Computed values

* VCoO$_3$ (space group Pnma): r2SCAN+U calculated band gap 1.65 eV
* In$_4$S$_5$Se (space group C2), under an applied pressure of 1 GPa: HSE06@PBE (remark: doubtful: the step to a band edge, which was taken from another method's bands, may not hold here) calculated band gap 0.91 eV
* ScHSe$_2$ (space group Cmc2$_1$): hybrid DFT (HSE06) calculated band gap 1.65 eV
* Zr$_3$RuN$_4$ (space group I4/mmm), lattice parameters set to HfZr$_3$N$_4$ values: DFT-PBEsol calculated band gap 0.00 eV
* ScCuAu (space group Cmcm): DFT (r2SCAN) calculated band gap 0.00 eV
* antifluorite lithium oxide, biaxial ε$_∥$ = -1%, (001) plane: GW (G₀W₀@PBEsol) calculated band gap 7.42 eV; vs measured: unstrained Li2O (Fm-3m): band gap 8.0 eV (single crystal)
* SnWO3 (space group P-1): r2SCAN+rVV10 calculated band gap 0.34 eV
* TiHfMg$_2$O$_6$ (space group R3): hybrid DFT (HSE06) calculated band gap 5.55 eV
* AlCaSiH (space group P3m1), biaxial ε$_∥$ = -3%, (0001) plane: DFT-PBEsol calculated band gap 0.33 eV
* BaPbSiO$_6$Se (space group Cm): hybrid DFT (HSE06) calculated band gap 4.50 eV
* BN (space group F-43m), +2.4% uniaxial strain along [001]: HSE06@PBE calculated band gap 5.60 eV; vs measured: unstrained BN (cubic, F-43m): band gap 6.4 eV
* gahnite (zinc aluminate), under an applied pressure of 6 GPa: HSE06@PBE calculated band gap 6.20 eV
* spinel magnesium thioaluminate: DFT-PBE calculated band gap 2.54 eV; vs measured: MgAl2S4 (Pnma): band gap 4.33 eV (single crystal, 13 K, optical absorption)
* BeLa$_2$Si$_3$O$_{10}$ (space group P3$_2$): DD-r2SCANH with spin-orbit coupling calculated band gap 8.71 eV
* CdRbAs$_3$O$_6$ (space group P3): GW (G₀W₀@r2SCAN) calculated band gap 4.08 eV
* AuCs$_2$P (space group Cmcm): hybrid DFT (HSE06) calculated band gap 1.35 eV
* Mn$_7$S$_2$Cl$_{10}$ (space group C2/m): r2SCAN+U calculated band gap 3.48 eV
* β-vanadyl phosphate (space group Pnma): DD-r2SCANH calculated band gap 4.16 eV
* InS, sheet, two layers, parallel, S over a hollow: DFT (LDA) calculated band gap 1.22 eV
* 3R-ScAgO$_2$: hybrid DFT (HSE06) calculated band gap 3.54 eV; vs measured: optical gap 3.8 eV (powder, diffuse reflectance)
* LaIrSb (space group Pnma): r2SCAN+rVV10 calculated band gap 0.00 eV
* AgI (space group Fm-3m): hybrid DFT (HSE06) calculated band gap 1.74 eV; vs measured: AgI (phase not stated): band gap 2.8 eV (direct)
* Co$_2$SiGe (space group Pmc2$_1$): DFT (LDA) calculated band gap 0.00 eV
* BeHCl (space group P21/c): hybrid DFT (HSE06) calculated band gap 6.79 eV